DFT results

Formula & Symmetry & Theory & K(T = 0 K) [GPa] & K(T = 300 K) [GPa] & Constant-pressure heat capacity at 300 K [J/(mol K)] & Specific heat capacity at 300 K [kJ/(kg K)] & measured \\
\hline
Al$_2$Cu$_2$SeS$_3$ & C2 & DFT (r2SCAN) & 82 & 80 & 177.6 & 0.498 & - \\
monoclinic Ga2S3 & Cc & DFT (r2SCAN) & 35 & 34 & 111.0 & 0.472 & bulk modulus 47 GPa (powder, high-pressure X-ray diffraction), heat capacity 112.6 J/(mol K) (monoclinic ordered metal-deficient zinc blende, powder, 298 K, Tian-Calvet and relaxation calorimetry) \\
Ba$_3$As$_2$O$_8$ & R$\bar{3}$m & DFT (r2SCAN) & 75 & 71 & 261 & 0.378 & heat capacity 257.21 J/(mol K) (298.15 K) \\